Measured properties

[measured] K2ZrSi3O9 (wadeite, P63/m, 30 atoms per cell, natural mineral, X-ray diffraction): cell volume V = 418.6 Å³, or 13.95 Å³ per atom
[measured] SnTe (rock salt, Fm-3m, Z = 4): cell volume V = 250 Å³, or 31.26 Å³ per atom
[measured] RbDy2Cl7 (Pnma, 40 atoms per cell, diffraction): cell volume V = 1132 Å³, or 28.30 Å³ per atom
[measured] TlInS2 (P63/mmc, 8 atoms per cell, X-ray diffraction): cell volume V = 189 Å³, or 23.63 Å³ per atom
[measured] MoBe2 (MgZn2 type (C14), P63/mmc, 12 atoms per cell): cell volume V = 123.7 Å³, or 10.31 Å³ per atom
[measured] SrMoO4 (scheelite, I41/a, 24 atoms per cell, laboratory powder x-ray diffraction): cell volume V = 349.7 Å³, or 14.57 Å³ per atom
[measured] Ni (fcc, Fm-3m, 4 atoms per cell, alpha phase at the transition to beta-NiH): cell volume V = 43.68 Å³, or 10.92 Å³ per atom
[measured] PH18C6SI2N3 (Cmc21, Z = 4, 203 K, diffraction): cell volume V = 1405 Å³, or 11.33 Å³ per atom
[measured] ErTl (CsCl type, Pm-3m, Z = 1): cell volume V = 50.82 Å³, or 25.41 Å³ per atom
[measured] K3Mo2Br9 (P63/m, 28 atoms per cell, diffraction): cell volume V = 851.4 Å³, or 30.41 Å³ per atom
[measured] CsFeF3 (6L hexagonal perovskite, P63/mmc, Z = 6): cell volume V = 487.8 Å³, or 16.26 Å³ per atom
[measured] CoPH4ClO3 (Pbca, 80 atoms per cell, diffraction): cell volume V = 920 Å³, or 11.50 Å³ per atom
[measured] C12H16CdN2O10 (P-1, Z = 1, 296 K, diffraction): cell volume V = 386 Å³, or 9.41 Å³ per atom
[measured] RbGdTe4 (P4/nbm, Z = 2, diffraction): cell volume V = 423.5 Å³, or 35.29 Å³ per atom
[measured] Cr3Ru (Cr3Si type, Pm-3n, 8 atoms per cell, cast): cell volume V = 102.7 Å³, or 12.84 Å³ per atom
[measured] MoO3 (Pnma, Z = 4, 293 K, diffraction): cell volume V = 202.8 Å³, or 12.68 Å³ per atom
[measured] Nb3Se4 (Nb3Te4 type, P63/m, 14 atoms per cell): cell volume V = 301.3 Å³, or 21.52 Å³ per atom
[measured] C9H8ClNO5 (P-1, 48 atoms per cell, 136 K, diffraction): cell volume V = 503.1 Å³, or 10.48 Å³ per atom
[measured] TbCo2B2 (I4/mmm, Z = 2): cell volume V = 119.2 Å³, or 11.92 Å³ per atom
[measured] SnI4 (cubic, SnI4 type, Pa-3, Z = 8): cell volume V = 1846 Å³, or 46.16 Å³ per atom
[measured] PbWO4 (scheelite type, I41/a, Z = 4): cell volume V = 357.6 Å³, or 14.90 Å³ per atom
[measured] Cs2NaMnF6 (cubic elpasolite, Fm-3m, 40 atoms per cell, high-pressure form): cell volume V = 672.7 Å³, or 16.82 Å³ per atom
[measured] CuSO4 (Pnma, Z = 4, diffraction): cell volume V = 271.1 Å³, or 11.30 Å³ per atom
[measured] Ba5Ta4O15 (P-3m1, 24 atoms per cell, powder XRD): cell volume V = 342.6 Å³, or 14.28 Å³ per atom